Calculated properties

BaSr2CaNi (P4/mmm) | DFT (r2SCAN) | volume 42.5 Å³/atom
Hf2GaC (R3m) | r2SCAN+SOC | volume 16.2 Å³/atom
Cs2RbCl3 (P-3m1) | mBEEF | volume 41.6 Å³/atom
YNi (P63/mmc) | DFT-PBEsol | volume 20.0 Å³/atom [experiment: YNi (Pnma): volume 20.34 Å³/atom (diffraction)]
alpha-gallium(III) phosphate (P3121) | r2SCAN+rVV10 | volume 12.5 Å³/atom [experiment: volume 12.74 Å³/atom (293 K, diffraction)]
(H3O)2H2P2O6 (Pccn) | r2SCAN+rVV10 | volume 9.5 Å³/atom [experiment: volume 10.03 Å³/atom (diffraction)]
rock-salt CaSe (Fm-3m) | r2SCAN+D3 | volume 25.6 Å³/atom
C4TeS5 (Pc), at 2 GPa | rVV10 | volume 18.4 Å³/atom
H2MgHgO2F2 (Pm) | SevenNet-0+D3(BJ) (machine-learned potential) | volume 10.7 Å³/atom
ordered ScSe0.5S0.5 (R3m) | DFT (r2SCAN) | volume 19.0 Å³/atom
CrRuAl3 (P4mm) | DFT (r2SCAN) | volume 13.9 Å³/atom
RaMn2As2 (I4/mmm) | DFT (r2SCAN) | volume 24.4 Å³/atom
Ta6PdPt (Pm-3), -0.8% uniaxial strain along [111] | SevenNet-0 (machine-learned potential) | volume 17.6 Å³/atom
Fe5Al4Si (P4/mmm), spin-unpolarized | DFT (r2SCAN) | volume 11.2 Å³/atom
VNi4Pt4 (I4/mmm) | DFT (r2SCAN) | volume 12.9 Å³/atom
ordered Hg0.25Zn0.75Te (P-43m) | DFT (r2SCAN) | volume 30.2 Å³/atom
HfBeSi (P63/mmc) | DFT (r2SCAN) | volume 14.0 Å³/atom
Be2Ge (Fm-3m) | DFT (r2SCAN) | volume 12.8 Å³/atom
Sr2Ag2O3 (P-1) | DFT (r2SCAN) | volume 18.5 Å³/atom
AgCu2Al2 (Cm) | hybrid DFT (HSE06) | volume 14.2 Å³/atom
Cu3Ta7O19 (P63/m) | DFT (r2SCAN) | volume 11.7 Å³/atom
Na2CeNiF8 (P-1) | r2SCAN+U | volume 13.0 Å³/atom
Al3GaP2N2 (I4/mmm) | PET-OMAD-S (machine-learned potential) | volume 12.7 Å³/atom
Ca3Ga4O9 (Cmm2) | hybrid DFT (HSE06) | volume 13.4 Å³/atom [experiment: volume 13.39 Å³/atom (diffraction)]
YZr2In (P4/mmm) | DFT (r2SCAN) | volume 24.2 Å³/atom
SrMgZnGa2 (I-4m2) | vdW-DF-cx | volume 21.8 Å³/atom
Cu2SiS3 (P31) | DFT (r2SCAN) | volume 17.4 Å³/atom
CoNiPt4 (P4/mmm) | DFT (r2SCAN) | volume 13.9 Å³/atom
C3H5N3S (P21/c) | r2SCAN+rVV10 | volume 10.8 Å³/atom [experiment: volume 11.26 Å³/atom (150 K, diffraction)]
KLiZnTe2 (Cm) | vdW-DF-C09 | volume 28.8 Å³/atom
GdSiO (C2/m) | DFT (r2SCAN) | volume 17.8 Å³/atom
ordered Cd0.75Zn0.25O (Pmn21) | DFT (r2SCAN) | volume 15.0 Å³/atom